First-principles data

SnCu$_{2}$Ni (P4/mmm); r²SCAN; lowest optical phonon at the zone centre (negative if imaginary) 128.7 cm⁻¹; mean linear thermal expansion coefficient at 300 K 16.49 10⁻⁶/K; mean Grüneisen parameter at 300 K 2.442; heat capacity at constant pressure at 300 K 100.20 J/(mol K); entropy at 298.15 K 145.32 J/(mol K)
InP (P4$_{2}$/mnm); r²SCAN; lowest optical phonon at the zone centre (negative if imaginary) 17.96 cm⁻¹; mean linear thermal expansion coefficient at 300 K 4.236 10⁻⁶/K; mean Grüneisen parameter at 300 K 0.571; heat capacity at constant pressure at 300 K 45.38 J/(mol K); entropy at 298.15 K 64.56 J/(mol K); vs expt.: InP (F-43m): linear thermal expansion coefficient 4.56 10⁻⁶/K (300 K, handbook value), Grüneisen parameter 0.6 (high-temperature value, thermal expansion), heat capacity 45.4 J/(mol K) (298.15 K, evaluated compilation), standard entropy 59.8 J/(mol K) (298 K)
pyrite-type GeO$_{2}$; PET-OMAD-S (machine-learned potential); lowest optical phonon at the zone centre (negative if imaginary) 180.7 cm⁻¹; mean linear thermal expansion coefficient at 300 K 6.922 10⁻⁶/K; mean Grüneisen parameter at 300 K 1.606; heat capacity at constant pressure at 300 K 53.10 J/(mol K); entropy at 298.15 K 42.72 J/(mol K); vs expt.: GeO2 (amorphous): linear thermal expansion coefficient 6.9 10⁻⁶/K (298 K), Grüneisen parameter 0.2 (293 K); GeO2 (phase not stated): heat capacity 52.1 J/(mol K) (298 K), standard entropy 55.3 J/(mol K) (298 K)
Mg3InN (Pm-3m); GGA-PBEsol; lowest optical phonon at the zone centre (negative if imaginary) 149.5 cm⁻¹; mean linear thermal expansion coefficient at 300 K 15.31 10⁻⁶/K; mean Grüneisen parameter at 300 K 1.524; heat capacity at constant pressure at 300 K 113.90 J/(mol K); entropy at 298.15 K 134.60 J/(mol K)
ordered Sn$_{0.25}$Si$_{0.75}$O$_{2}$ (Cmmm); PET-OMAD-S (machine-learned potential); lowest optical phonon at the zone centre (negative if imaginary) 170.5 cm⁻¹; mean linear thermal expansion coefficient at 300 K 5.066 10⁻⁶/K; mean Grüneisen parameter at 300 K 1.296; heat capacity at constant pressure at 300 K 47.55 J/(mol K); entropy at 298.15 K 33.81 J/(mol K)
NiAs-type BiRh; GGA-PBEsol; lowest optical phonon at the zone centre (negative if imaginary) 102.6 cm⁻¹; mean linear thermal expansion coefficient at 300 K 10.72 10⁻⁶/K; thermal expansion coefficient across the c axis at 300 K 12.10 10⁻⁶/K; thermal expansion coefficient along the c axis at 300 K 7.961 10⁻⁶/K; mean Grüneisen parameter at 300 K 2.136; heat capacity at constant pressure at 300 K 50.40 J/(mol K)
Y2Se2Te (Immm); PET-OMAD-S (machine-learned potential); lowest optical phonon at the zone centre (negative if imaginary) 33.87 cm⁻¹; mean linear thermal expansion coefficient at 300 K 8.591 10⁻⁶/K; mean Grüneisen parameter at 300 K 0.748; heat capacity at constant pressure at 300 K 121.10 J/(mol K); entropy at 298.15 K 210.35 J/(mol K)
MnCo (P-6m2); PET-OMAD-S (machine-learned potential); lowest optical phonon at the zone centre (negative if imaginary) 226.8 cm⁻¹; mean linear thermal expansion coefficient at 300 K 8.906 10⁻⁶/K; thermal expansion coefficient across the c axis at 300 K 7.212 10⁻⁶/K; thermal expansion coefficient along the c axis at 300 K 12.29 10⁻⁶/K; mean Grüneisen parameter at 300 K 2.117; heat capacity at constant pressure at 300 K 45.18 J/(mol K)
TaMg$_{2}$N$_{3}$ (Cmc2$_{1}$); r²SCAN; lowest optical phonon at the zone centre (negative if imaginary) 135.4 cm⁻¹; mean linear thermal expansion coefficient at 300 K 4.501 10⁻⁶/K; mean Grüneisen parameter at 300 K 0.773; heat capacity at constant pressure at 300 K 107.16 J/(mol K); entropy at 298.15 K 97.08 J/(mol K)
AlCdCuS$_{3}$ (Cm); r²SCAN; lowest optical phonon at the zone centre (negative if imaginary) 59.99 cm⁻¹; mean linear thermal expansion coefficient at 300 K 7.117 10⁻⁶/K; mean Grüneisen parameter at 300 K 0.902; heat capacity at constant pressure at 300 K 133.80 J/(mol K); entropy at 298.15 K 182.70 J/(mol K)
WC-type OsB; PET-OMAD-S (machine-learned potential); lowest optical phonon at the zone centre (negative if imaginary) 593.2 cm⁻¹; mean linear thermal expansion coefficient at 300 K 4.167 10⁻⁶/K; thermal expansion coefficient across the c axis at 300 K 3.514 10⁻⁶/K; thermal expansion coefficient along the c axis at 300 K 5.472 10⁻⁶/K; mean Grüneisen parameter at 300 K 1.454; heat capacity at constant pressure at 300 K 36.74 J/(mol K)
In$_{2}$Te$_{5}$ (I4/m); GGA-PBEsol; lowest optical phonon at the zone centre (negative if imaginary) 39.38 cm⁻¹; mean linear thermal expansion coefficient at 300 K 11.38 10⁻⁶/K; thermal expansion coefficient across the c axis at 300 K 9.684 10⁻⁶/K; thermal expansion coefficient along the c axis at 300 K 14.77 10⁻⁶/K; mean Grüneisen parameter at 300 K 0.550; heat capacity at constant pressure at 300 K 171.71 J/(mol K)
BeTe (P4$_{2}$/mnm); r²SCAN; lowest optical phonon at the zone centre (negative if imaginary) 23.94 cm⁻¹; mean linear thermal expansion coefficient at 300 K 7.026 10⁻⁶/K; mean Grüneisen parameter at 300 K 0.786; heat capacity at constant pressure at 300 K 42.04 J/(mol K); entropy at 298.15 K 54.66 J/(mol K); vs expt.: BeTe (zinc blende, F-43m): linear thermal expansion coefficient 7.66 10⁻⁶/K (300 K)
AgAuZrMg (F$\bar{4}$3m); r²SCAN; lowest optical phonon at the zone centre (negative if imaginary) 82.11 cm⁻¹; mean linear thermal expansion coefficient at 300 K 12.04 10⁻⁶/K; mean Grüneisen parameter at 300 K 1.935; heat capacity at constant pressure at 300 K 98.72 J/(mol K); entropy at 298.15 K 162.96 J/(mol K)
SnGaCu (F$\bar{4}$3m); GGA-PBEsol; lowest optical phonon at the zone centre (negative if imaginary) 129.3 cm⁻¹; mean linear thermal expansion coefficient at 300 K 17.89 10⁻⁶/K; mean Grüneisen parameter at 300 K 1.988; heat capacity at constant pressure at 300 K 75.48 J/(mol K); entropy at 298.15 K 122.31 J/(mol K)
Lu4O (Pm-3m); PET-OMAD-S (machine-learned potential); lowest optical phonon at the zone centre (negative if imaginary) 95.91 cm⁻¹; mean linear thermal expansion coefficient at 300 K 11.94 10⁻⁶/K; mean Grüneisen parameter at 300 K 1.382; heat capacity at constant pressure at 300 K 120.95 J/(mol K); entropy at 298.15 K 211.65 J/(mol K)
PtTiSi (P$\bar{6}$2m); r²SCAN; lowest optical phonon at the zone centre (negative if imaginary) 69.47 cm⁻¹; mean linear thermal expansion coefficient at 300 K 8.337 10⁻⁶/K; mean Grüneisen parameter at 300 K 2.028; heat capacity at constant pressure at 300 K 67.95 J/(mol K); entropy at 298.15 K 84.54 J/(mol K)
B19 PtV; r²SCAN; lowest optical phonon at the zone centre (negative if imaginary) 81.70 cm⁻¹; mean linear thermal expansion coefficient at 300 K 8.656 10⁻⁶/K; mean Grüneisen parameter at 300 K 2.373; heat capacity at constant pressure at 300 K 49.14 J/(mol K); entropy at 298.15 K 65.76 J/(mol K)
AlSc$_{2}$N$_{3}$ (Pmmm); PET-OMAD-S (machine-learned potential); lowest optical phonon at the zone centre (negative if imaginary) 114.8 cm⁻¹; mean linear thermal expansion coefficient at 300 K 11.59 10⁻⁶/K; mean Grüneisen parameter at 300 K 2.472; heat capacity at constant pressure at 300 K 114.66 J/(mol K); entropy at 298.15 K 95.10 J/(mol K)
CuRh$_{3}$ (P4/mmm); GGA-PBEsol; lowest optical phonon at the zone centre (negative if imaginary) 134.9 cm⁻¹; mean linear thermal expansion coefficient at 300 K 8.617 10⁻⁶/K; mean Grüneisen parameter at 300 K 2.110; heat capacity at constant pressure at 300 K 98.16 J/(mol K); entropy at 298.15 K 124.20 J/(mol K)
Al$_{2}$Y$_{6}$C (Fm$\bar{3}$m); r²SCAN; lowest optical phonon at the zone centre (negative if imaginary) 43.84 cm⁻¹; mean linear thermal expansion coefficient at 300 K 10.29 10⁻⁶/K; mean Grüneisen parameter at 300 K 1.230; heat capacity at constant pressure at 300 K 214.65 J/(mol K); entropy at 298.15 K 309.78 J/(mol K)
RhZrSi (Pnma); r²SCAN; lowest optical phonon at the zone centre (negative if imaginary) 120.7 cm⁻¹; mean linear thermal expansion coefficient at 300 K 7.591 10⁻⁶/K; mean Grüneisen parameter at 300 K 1.829; heat capacity at constant pressure at 300 K 69.78 J/(mol K); entropy at 298.15 K 84.42 J/(mol K)
Al3In3P4As2 (P3m1); GGA-PBEsol; lowest optical phonon at the zone centre (negative if imaginary) 33.26 cm⁻¹; mean linear thermal expansion coefficient at 300 K 2.294 10⁻⁶/K; mean Grüneisen parameter at 300 K 0.315; heat capacity at constant pressure at 300 K 266.3 J/(mol K); entropy at 298.15 K 366.1 J/(mol K)
BeO (Pm-3n); r²SCAN; lowest optical phonon at the zone centre (negative if imaginary) 334.6 cm⁻¹; mean linear thermal expansion coefficient at 300 K 4.086 10⁻⁶/K; mean Grüneisen parameter at 300 K 0.815; heat capacity at constant pressure at 300 K 26.92 J/(mol K); entropy at 298.15 K 16.078 J/(mol K); vs expt.: BeO (P63mc): heat capacity 25.8 J/(mol K) (300 K, 99.5% BeO); BeO (alpha, P63mc): standard entropy 13.77 J/(mol K) (298.15 K); BeO (bromellite, P63mc): Grüneisen parameter 1.27 (298 K); BeO (wurtzite, P63mc): linear thermal expansion coefficient 9 10⁻⁶/K (ceramic)